DFT results

Calculations on B4Os4Th [P4_2/n, #86] with HSE yield a calculated band gap of 0.00 eV. Calculations on BaF4Mn [Cmc2_1, #36] with PBE+D3 yield a spin moment of Mn of 4.09 μB. In the lab, it shows an ordered moment of 4.8 μB (for Mn, neutron diffraction). With GGA-PBEsol, we obtain for HfZrCu2 [P4mm] an energy of formation of -0.15 eV/atom. With GGA-PBEsol, we obtain for AgAuNb [P6_3/mmc, #194] a lowest optical phonon at the zone centre (negative if imaginary) of 58.32 cm⁻¹. With HSE, we obtain for CsRuIrAs2 [I-4m2] a calculated band gap of 0.00 eV. Calculations on CuMgMnPtSe4 [R3m] with r²SCAN+rVV10 yield a volume of 19.7 Å³/atom. With MACE-MPA-0 (machine-learned potential), we obtain for AsBa4BiO8 [Cmmm, #65] a lowest optical phonon at the zone centre (negative if imaginary) of -51.46 cm⁻¹. With r²SCAN, we obtain for InNi9Y2 [Cmmm, #65] a field gradient Vzz (Y) of 7.60 ×10²¹ V/m², a field gradient's asymmetry (Y) of 0.37, a field gradient Vzz (In) of -16.2 ×10²¹ V/m², a field gradient's asymmetry (In) of 0.75, a quadrupole coupling size (In) of 303 MHz and a highest NQR line (In) of 48.0 MHz. With r²SCAN, we obtain for Os3Re [P6_3/mmc, #194] an interband ε2 (3 eV) of 48 and an interband ε2 (5 eV) of 18. Calculations on Al5CuRh6 [Cmmm, #65] with r²SCAN yield a mean Bader basin volume (Rh) of 20.2 Å³, a mean Bader basin volume (Cu) of 10.5 Å³ and a mean Bader basin volume (Al) of 5.0 Å³. Calculations on ordered Zn0.25Cd0.75As2 [P-3m1, #164] with MACE-MPA-0 (machine-learned potential) yield an energy of formation of 0.10 eV/atom. Calculations on Si2Ta2Ti [P4/mbm, #127] with BLYP yield a density of states within about 0.2 eV of the Fermi level of 0.316 states/eV per atom. With HSE, we obtain for C16H14O6 [Pba2] a calculated least direct gap of 3.43 eV and a calculated band gap with spin-orbit coupling of 3.43 eV. Calculations on GeSi2O6 [C2/c] with r²SCAN yield a shear modulus of 32 GPa and a Young's modulus of 69 GPa. Calculations on BeHgTe2 [Cm, #8] with r²SCAN and r²SCAN+rVV10 yield a largest Pockels coefficient of 10.0 pm/V, a largest n3r of 300 pm/V and a largest n3r over the permittivity along the field of 19.4 pm/V. With r²SCAN, we obtain for CaK2O8Zr3 [R3m, #160] a mean Bader charge (K) of 0.86 e, a mean Bader charge (Ca) of 1.55 e, a mean Bader charge (Zr) of 2.61 e and a mean Bader charge (O) of -1.39 e. Calculations on crystalline IrW on amorphous HfSiO4 with 2 O/nm² between them with r²SCAN (remark: a learned potential made the glass) yield a work function of the parted electrode of 5.141 eV and a unrelaxed work of separation of 1.492 J/m². Calculations on InGaO3 [Cmc21] with HSE06+D3(BJ) yield a lowest optical phonon at the zone centre (negative if imaginary) of 73.45 cm⁻¹. Calculations on GeIrSn [F-43m, #216] with r²SCAN yield a states at Fermi level with spin-orbit coupling of 0.45 per eV per atom. With r²SCAN+SOC, we obtain for Mn3NiV4 [Pmmm, #47] an orbital moments (spins along a, Ni) of 0.014 μB. With PBEsol0, we obtain for BaO8P2Zr [P-3m1, #164] a calculated smallest direct gap of 6.581 eV. Calculations on NiAs-type BaO [P6_3/mmc, #194] with r²SCAN yield a bulk over shear modulus of 2.51, a longitudinal sound speed of 4.29 km/s, a transverse sound speed of 2.19 km/s, a mean sound speed of 2.45 km/s, a Debye temperature of 267 K and a minimum lattice thermal conductivity of 0.64 W/(m K). Experimentally, BaO (rock salt, Fm-3m) has a longitudinal speed of sound of 4.489 km/s (280 K, adiabatic, Hill average of single-crystal constants, ultrasonic pulse), a transverse speed of sound of 2.43 km/s (298 K, adiabatic, Hill average of single-crystal constants, ultrasonic pulse) and a Debye temperature of 291.6 K (298 K, from elastic constants, Hill average of single-crystal constants). Calculations on CeFe2Ge2 [I4/mmm, #139] with r²SCAN yield a states at the Fermi level of 0.39 per eV per atom. Calculations on Br6LiPuTl2 [P2_1/c, #14] with r²SCAN+U yield a nearest neighbours (Li–Br) of 2.74 Å, a nearest neighbours (Pu–Br) of 2.87 Å and a nearest neighbours (Tl–Br) of 3.33 Å. With r²SCAN+rVV10 with HSE06 band edges, we obtain for a H-site vacancy (VH) in C6H7BrO3 [P2_12_12_1, #19] (site 4a at 0.18 0.22 0.18) (remark: further charges may be stable) a unpaired electrons (charge +1) of 0.00, a unpaired electrons (charge 0) of 1 and a unpaired electrons (charge -1) of 0.00. With r²SCAN, we obtain for Ge4La2PdRh3 [P-4m2, #115] an interband ε2 (3 eV) of 9.5 and an interband ε2 (5 eV) of 8.0. Calculations on HfSe4V [C2/m, #12] with r²SCAN+rVV10 yield a layer net moment of 1.17 μB per formula unit, a layer thickness between outermost nuclei of 3.18 Å, a layer spacing in the crystal of 6.14 Å and a shortest contact between layers of 3.61 Å. With Boltzmann equation in r²SCAN, we obtain for AlBeCuO3 [P3m1, #156] (temperature: 300, grain: 20) a mean lattice thermal conductivity at 300 K by the Boltzmann equation in r2SCAN of 68.44 W/(m K), a lattice thermal conductivity in its worst direction at 300 K by the Boltzmann equation in r2SCAN of 55.21 W/(m K), a ratio of the best direction's lattice thermal conductivity to the worst's at 300 K by the Boltzmann equation in r2SCAN of 1.36, a mean width of the phonons, as a share of their frequency, at 300 K by the Boltzmann equation in r2SCAN of 0.80 %, a share of the lattice thermal conductivity that is tunnelling between modes at 300 K by the Boltzmann equation in r2SCAN of 0.25 % and a mean lattice thermal conductivity in r2SCAN at 300 K in grains of 20 nm of 17.8 W/(m K). With r²SCAN, we obtain for MgS3Sr2 [Pnma, #62] an elastic constant (C44) of 27.5 GPa, an elastic constant (C55) of 27.8 GPa and an elastic constant (C66) of 35.7 GPa. Calculations on SnTe(100) with a SrS2(100) overlayer, coincidence cell 2 with r²SCAN+rVV10 yield a work of separation of 0.564 J/m², a shortest distance across of 2.72 Å and an interface dipole of -0.366 eV. Calculations on Np3Rb4S8Y [R-3m, #166] with r²SCAN+rVV10 yield an energy above hull of 0.0 meV/atom, a cohesive energy of 4.93 eV/atom, a density of 5.14 g/cm³ and a formation energy with spin-orbit coupling of -1.949 eV/atom. With r²SCAN, we obtain for Hf4O24P6Sr [R-3, #148] (at 300 K) an isochoric heat capacity of 1.88 MJ/(m³ K).